Cs₂CdTl₇ (P4mm, no. 99)
functional: r2SCAN meta-GGA
volume: 36.2 Å³/atom

zinc blende ZnSe
functional: r2SCAN+D3(BJ)
volume: 22.4 Å³/atom
measured: volume = 22.76 Å³/atom (diffraction)

Li₂HgSiSe₄ (I4̄2m, no. 121)
functional: HSE06 hybrid DFT
volume: 24.0 Å³/atom

ZB GaAs, (111) in-plane biaxial strain of -1.5%
functional: GGA-PBEsol
volume: 22.5 Å³/atom
measured: unstrained GaAs (F-43m): volume = 22.59 Å³/atom (diffraction)